Simulation summary

Crystal; Space group; Case; Functional; Atomic volume [Å3/atom]; observed
niobium palladium germanide (NbPdGe); Pnma; -; DFT-r2SCAN; 15.9; -
BaLaI4; C2/c; -; r2SCAN+rVV10; 40.9; volume 40.71 Å³/atom (diffraction)
Na2LaAg(BO3)2; P21/c; -; DFT-HSE06; 13.6; -
intermetallic LaCu4Ag2; I4/mmm; -; vdW-DF-C09; 15.9; -
ErAu; Pm-3m; -; MS2; 21.6; volume 22.08 Å³/atom (diffraction)
copper tin antimonide (CuSn5Sb4); I4/mmm; -; DFT-r2SCAN; 27.2; -
elemental tin; Fmmm; -; SCAN; 27.1; Sn (I41/amd): volume 27.06 Å³/atom (298 K, diffraction)
intermetallic Pd2Au3CuSn6; C2/m; -; DFT-PBEsol; 20.7; -
intermetallic TiPd5Cu2; I4/mmm; -; DFT-r2SCAN; 14.0; -
stannous telluride; P63/mmc; -; DFT-PBEsol; 31.5; SnTe (Fm-3m): volume 31.55 Å³/atom (diffraction)
Pb3Ge10Te10S3; R3; -; r2SCAN+rVV10; 27.6; -
platinum boride (Pt2B); Pnnm; -; DFT-r2SCAN; 13.1; -
cesium potassium lithium selenide (Cs2KLiSe2); Ibam; -; r2SCAN+rVV10; 33.6; -
S3 Sn2 Ta1 Te3; P3m1; -; rVV10; 26.6; -
intermetallic NbIrZn2; Pmmn; -; DFT-r2SCAN; 15.2; -
intermetallic Ni2In3Au5Ag2; Imm2; -; PET-OMat-S (machine-learned potential); 17.7; -
As3 Bi1 Ga4; P-43m; -; GFN1-xTB (tight binding); 27.3; -
gold aluminum oxide (AuAlO2); R-3m; -; DFT-r2SCAN; 11.1; -
carbon diselenide; Pbcn; -; r2SCAN+D3(BJ); 29.7; -
CrAl2; Pnma; spins alternating (010) planes; DFT-r2SCAN; 14.8; -
RbK2NaBr4; P2/m; +1.5% biaxial strain in the (001) plane; optPBE-vdW; 36.2; -
half-Heusler TiPtGe; F-43m; at 12 GPa; MS2; 16.3; -
Co7 Cs16 Li16 O32 S1; P1; -; r2SCAN+U; 16.6; -
coesite (SiO2); C2/c; +2% biaxial strain in the (100) plane; DFT-r2SCAN; 11.8; unstrained SiO2 (C2/c): volume 11.38 Å³/atom (diffraction)